AgTcCl5 (P-1) by HSE06 -> calculated minimum direct energy gap 1.96 eV
tetragonal TiTaRu₄AlSi (P4/mmm) by HSE06 -> calculated minimum direct energy gap 0.57 eV, theoretical density 10.38 g/cc, energy relative to competing phases 39 meV atom⁻¹
wurtzite AlSb by HSE06 -> calculated minimum direct energy gap 1.59 eV, theoretical density 4.21 g/cc, energy relative to competing phases 7 meV atom⁻¹; vs expt.: AlSb (F-43m): smallest direct gap 2.22 eV; AlSb (sphalerite, F-43m): density 4.218 g/cm³
Na3LiZr3Se8 (R-3m) by HSE06 -> calculated minimum direct energy gap 1.24 eV, calculated band-gap energy (incl. SOC) 1.14 eV
orthorhombic KGdThTe₆ (Imm2) by HSE06 -> calculated minimum direct energy gap 0.61 eV
triclinic TlPuHF₆ (P1) by HSE06 -> calculated minimum direct energy gap 3.09 eV
triclinic BaSi₇P₁₀ (P1) by r²SCAN -> calculated minimum direct energy gap 1.12 eV
KPt4O8 (C2/m) by HSE06 -> calculated minimum direct energy gap 2.14 eV, theoretical density 7.17 g/cc, energy relative to competing phases 23 meV atom⁻¹
Cs6H5I (C2/m) by HSE06 -> calculated minimum direct energy gap 3.93 eV, calculated band-gap energy (incl. SOC) 3.90 eV, calculated spin-orbit-corrected direct band-gap energy 3.92 eV
rhombohedral Li₄VCl₆F (R3m) by HSE06 -> calculated minimum direct energy gap 3.11 eV
monoclinic In₂Ga₃AlAs₆ (Pc) by HSE06 -> calculated minimum direct energy gap 1.26 eV, calculated band-gap energy (incl. SOC) 1.14 eV
triclinic Mn₈O₁₀Cl₃ (P1) by r²SCAN+U -> calculated minimum direct energy gap 1.14 eV
tetragonal TaOF₃ (P4₂/mnm) by HSE06 -> calculated minimum direct energy gap 5.82 eV, calculated band-gap energy (incl. SOC) 5.65 eV, calculated spin-orbit-corrected direct band-gap energy 5.80 eV
tetragonal Rb₃Hg₂F₇ (I4/mmm) by r²SCAN -> calculated minimum direct energy gap 3.41 eV, calculated band-gap energy (incl. SOC) 1.69 eV
SrGe2F6 (C2/c) by HSE06 -> calculated minimum direct energy gap 5.42 eV, calculated band-gap energy (incl. SOC) 5.34 eV
orthorhombic CaCuO₂ (Cmcm) by HSE06 -> calculated minimum direct energy gap 3.65 eV